Calculated properties

crystal; symmetry; system; theory; remark; net magnetic moment [μB/atom]; expt.
CoGaRuV; #99; -; PBEsol; -; 0.24; CoGaRuV (alloy, Pm-3m): saturation moment per atom = 0.21 μB (5 K, VSM magnetisation isotherm up to 40 kOe)
Mn2SiW; #225; (110) facet, film 6.1 angstroms in thickness; WC; -; 0.42; -
Co2Rh5Pt5; C2/m; -; r2SCAN; -; 0.76; -
Ag2NiO6Te; #74; -; r²SCAN+U; -; 0.00; -
CrMnRhZn; F-43m; -; r2SCAN; -; 0.06; -
alabandite (manganese sulfide); -; -; r2SCAN; -; 0.00; -
MnHgF2; C2/m; -; HSE06; -; 0.00; -
Mo7N16ReV4; #25; -; PBEsol; -; 0.00; -
CaFe2Si2; #139; -2% strain applied along the [100] axis; TPSS; -; 0.64; -
InNTiZr; #164; -; HSE06; -; 0.04; -
NbO3Ra; #63; -; r²SCAN+rVV10; -; 0.00; -
ordered Hf0.5Zr0.5RuCo4; #115; -; r2SCAN; -; 1.27; -
ordered FeSi0.5Ge0.5; #4; -; PBEsol; -; 0.45; FeSi0.5Ge0.5 (alloy, cubic FeSi type, P213): saturation moment per atom = 0.1 μB (polycrystal, 5 K, spontaneous moment, SQUID magnetometry)
Ni(H2PO4)2·2H2O; #14; -; r²SCAN+U+rVV10; -; 0.00; -
BFeSi; #58; -; r2SCAN; -; 0.00; -
CoHf4Pd5Sn4; #111; -; r2SCAN; -; 0.00; -
Ba4HfTi3O12; I4mm; -; r²SCAN+rVV10; -; 0.00; -
ScMo2O6; P-1; -; r²SCAN+U+rVV10; -; 0.00; -
AlCr2O6Y; #146; ordered, space group R3, 12% unlike pairs; r²SCAN+rVV10; not the ground state; 0.60; -
La2ScSi2; #127; -; r2SCAN; the magnetic order is undecided; 0.09; -
FeNiPd2; #123; (001) biaxial strain, ε = -1%; HSE06; -; 1.32; -
O4Ru2Zn; #92; -; r2SCAN; -; 0.29; -
Cl6CoTi; #148; in the MnTiCl6 lattice; HSE06; -; 0.38; -
Ge4Ni15Zn; #123; -; r2SCAN; -; 0.13; -
Ba2IrO4; P2/m; -; optB88-vdW; -; 0.14; -
Co3Mn2Ni5; #123; -; PBEsol; -; 1.12; -
Cu7O4(TeO4)2(SO4)2; P-1; -; r2SCAN; -; 0.03; -
Pd23Pt6Sb; I4/mmm; -; r2SCAN; -; 0.28; -
Ba2Hf3Nb4O15Sr2; #127; -; r2SCAN; -; 0.00; -
As6BaLa7S2; #47; -; r²SCAN+rVV10; -; 0.00; -
cobalt(II) perchlorate (Co(ClO4)2); #148; -; r²SCAN+rVV10; -; 0.27; -
CoPd3; #65; -; LDA+SOC; -; 0.73; CoPd3 (phase not stated): saturation moment per atom = 0.85 μB (extrapolated to 0 K and infinite field, magnetic induction)